{"compound": "trigonal Hg2S3Zn", "space_group": "P3m1", "system": "p-type transport", "method": "r²SCAN+SOC", "remark": "The undoped crystal's own electrons and holes change the coefficient by 10 μV/K or more up to 10¹⁹ per cm³ at 600 K and up to 10¹⁹ at 900 K, and the second set's often at heavier doping and lower temperature too. Those values, of which some even have their sign reversed, hang on the gap, and on giving electrons and holes the same relaxation time. r2SCAN usually makes a gap too narrow. HSE06 gives these bands a gap of 0.97 eV", "thermoelectric power (TEP) at 600 K with doping of 1e+19 per cubic centimetre [uV/K]": 416, "thermoelectric power (TEP) at 600 K with doping of 1e+20 per cubic centimetre [uV/K]": 247, "thermoelectric power (TEP) at 600 K with doping of 1e+21 per cubic centimetre [uV/K]": 84}
{"compound": "tetragonal CuInSn2", "space_group": "P4/mmm", "method": "LDA", "remark": "doubtful", "Fermi-surface average of v_F [10⁵ m/s]": 10.45}
{"compound": "BaIn6Bi2", "space_group": "P4/mmm", "method": "r²SCAN+rVV10", "mean atoms-in-molecules (AIM) basin volume for Ba [Å3]": 30.4, "mean atoms-in-molecules (AIM) basin volume for In [Å3]": 27.1, "mean atoms-in-molecules (AIM) basin volume for Bi [Å3]": 40.0}
{"compound": "orthorhombic chrome carbide (Cr3C2)", "space_group": "Cmcm", "system": "(001) surface, terminated by half a plane of CrC over Cr", "method": "r2SCAN", "surface energy per unit area [J/m^2]": 2.05}
{"compound": "tetragonal Br7Cs2RbTl2", "space_group": "I4/mmm", "method": "r²SCAN+rVV10", "shortest Tl–Br distance [Å]": 2.84, "shortest Cs–Br distance [Å]": 3.55, "shortest Rb–Br distance [Å]": 3.97}
{"compound": "Sn(100)/Ca-terminated CaTiO3(010) (orthorhombic perovskite type) interface", "method": "r²SCAN+rVV10 with HSE06 band edges", "Schottky barrier height for electrons [eV]": 0.83}
{"compound": "zeta′-Au5Sn", "system": "-0.75% [0001] uniaxial strain", "method": "r2SCAN", "remark": "without LO-TO splitting", "highest phonon wavenumber at q = 0 (without LO–TO splitting) [cm-1]": 136}
{"compound": "AuO", "space_group": "C2/m", "method": "r²SCAN+rVV10", "pressure derivative of the band gap [meV/GPa]": -12.1, "calculated change in band gap per unit volumetric strain [eV]": 0.48, "calculated hydrostatic deformation potential of the lowest direct gap (dE/d ln V) [eV]": 0.37, "hydrostatic bulk modulus [GPa]": 39.5}
{"compound": "tetragonal Pt2RhSn", "space_group": "P4/mmm", "method": "r2SCAN", "average volume per atom [Å³ per atom]": 15.8}
{"compound": "hexagonal B3Re7", "space_group": "P6_3mc", "method": "r2SCAN", "small-sphere absorption in water over the 400–700 nm range [μm²/μm³]": 10, "small-sphere absorption in water over the 700–1350 nm range [μm²/μm³]": 3.2}
{"compound": "tetragonal MgMo2Si2", "space_group": "P4/mbm", "method": "r²SCAN+SOC", "density of electronic states g(E) within roughly 0.4 eV on either side of the Fermi level [states/eV per atom]": 0.188}
{"compound": "trigonal Hf3N2Sn2", "space_group": "P-3m1", "method": "r2SCAN", "ρ_calc [g/cm^3]": 11.47, "cohesive energy E_c [eV/atom]": 6.13, "DOS(E_F) [per eV per atom]": 0.315}
{"compound": "monoclinic GeI4Mn", "space_group": "C2/m", "method": "HSE06", "net spin moment [μB per atom]": 0.83}
{"compound": "hexagonal AgMg3", "space_group": "P6_3/mmc", "method": "r2SCAN", "Re(ε) at 633 nm": -21, "imaginary relative permittivity (2nk) at 633 nm": 15}
{"compound": "CaLa2Ag9", "space_group": "R-3m", "method": "r2SCAN", "DOS at the Fermi level [per eV per atom]": 0.63}
{"compound": "trigonal Mn3O14P2Pb3Te", "space_group": "P321", "method": "PBEsol+DMFT", "remark": "not the ground state", "largest persistent d-electron local moment in the paramagnet [μ_B]": 4.839, "largest equal-time local magnetic moment of any d shell [μ_B]": 4.856}
{"compound": "tetragonal BaBiInO6Sr", "space_group": "P4_2/nnm", "method": "r2SCAN", "calculated min. direct gap [eV]": 0.96, "calculated energy gap including spin-orbit interaction [eV]": 0.98}
{"compound": "CaCu2SiP", "space_group": "I4mm", "method": "PBEsol", "density of electronic states g(E) within roughly 0.2 eV on either side of the Fermi level [states/eV per atom]": 0.211, "Voigt–Reuss–Hill shear modulus [GPa]": 68.64, "VRH Young's modulus [GPa]": 169.0, "elastic stiffness c11 [GPa]": 190.5, "elastic stiffness c12 [GPa]": 43.24, "elastic stiffness c13 [GPa]": 67.60}
{"compound": "tetragonal CaCoLa2Sr", "space_group": "P4/mmm", "method": "r2SCAN", "EFG tensor eigenvalue V_zz for Co [×10²¹ V/m²]": -8.65, "asymmetry parameter of the electric field gradient at Co": 0.00, "absolute value of the nuclear quadrupole coupling constant of cobalt [MHz]": 87.9, "highest pure quadrupole resonance frequency of cobalt [MHz]": 18.8}
{"compound": "beta-lithium sodium sulfate", "space_group": "P31c", "method": "r2SCAN", "optical dielectric constant": 2.25, "ionic dielectric constant ε_ion": 4.05, "optical index n": 1.50, "birefringence": 0.006, "optical reflectivity at photon energies below E_g": 0.040, "high-frequency polarizability α_∞ [Å³ per formula unit]": 5.74, "experiment": "refractive index = 1.491 (powder, at 589 nm, in the basal plane, grain immersion in white light)"}
{"compound": "cubic holmium hydride oxide (HoHO)", "space_group": "F-43m", "method": "r2SCAN", "remark": "signs depend on the cell's orientation", "optical-phonon contribution to the Pockels tensor element r41 [pm/V]": -1.80}
{"compound": "monoclinic P3RhSi3", "space_group": "P2_1", "system": "p-type transport", "method": "r²SCAN+SOC", "thermoelectric power (TEP) at 600 K with doping of 1e+18 per cubic centimetre [uV/K]": 663, "thermoelectric power (TEP) at 600 K with doping of 1e+19 per cubic centimetre [uV/K]": 465, "thermoelectric power (TEP) at 600 K with doping of 1e+20 per cubic centimetre [uV/K]": 270, "thermoelectric power (TEP) at 600 K with doping of 1e+21 per cubic centimetre [uV/K]": 95}
{"compound": "monoclinic KPSe5Ti", "space_group": "C2/m", "method": "r²SCAN+rVV10", "energy above hull (E_hull) [meV atom⁻¹]": 0.0, "cohesive energy E_c [eV/atom]": 3.75, "ρ_calc [g/cm^3]": 3.87}
{"compound": "SmAuSb2", "space_group": "P4/nmm", "method": "r²SCAN+rVV10", "ρ_calc [g/cm^3]": 10.02, "energy above the lowest-energy combination of other phases [meV atom⁻¹]": 41, "DOS(E_F) [per eV per atom]": 0.30}